1. Ta2PdSe4S2 [No. 12]: r2SCAN+rVV10 Pd 4d partial density of states at the Fermi level per eV per Pd atom 0.050, Ta 5d partial density of states at the Fermi level per eV per Ta atom 0.40, Se 4p partial density of states at the Fermi level per eV per Se atom 0.051, S 3p partial density of states at the Fermi level per eV per S atom 0.050
2. MgHgGe2P4 [No. 82]: AM05 volume per atom 22.3 Å³ per atom
3. Cu2MnAl Heusler alloy [Fm-3m]: r2SCAN bulk modulus 132 GPa [experimental value: bulk modulus 109.9 GPa (300 K, from the elastic constants measured by Michelutti et al.)]
4. uranyl molybdate (UMoO6) [No. 14]: r2SCAN volume per atom 16.6 Å³ per atom [experimental value: volume 16.21 Å³/atom (diffraction)]
5. calcium iron molybdenum oxide (Ca2FeMoO6) [No. 14]: r2SCAN+U formation energy -2.56 eV atom⁻¹
6. mercury vanadium fluoride (Hg2VF8) [No. 12]: r2SCAN+U effective mass of electrons at an angle of 11° to the crystallographic a axis 5.5 m0, effective mass of electrons at an angle of 11° to the normal of the ab plane 10 m0, electron effective mass along the b axis 17 m0
7. barium niobium iridium oxide (Ba2NbIrO6) [No. 225]: r2SCAN a 8.124 Å
8. c-boron monoarsenide, complex formed by a Be dopant on a B site and a Si dopant on a B site: HSE06 net spin magnetic moment ms at defect charge 0 0 Bohr magnetons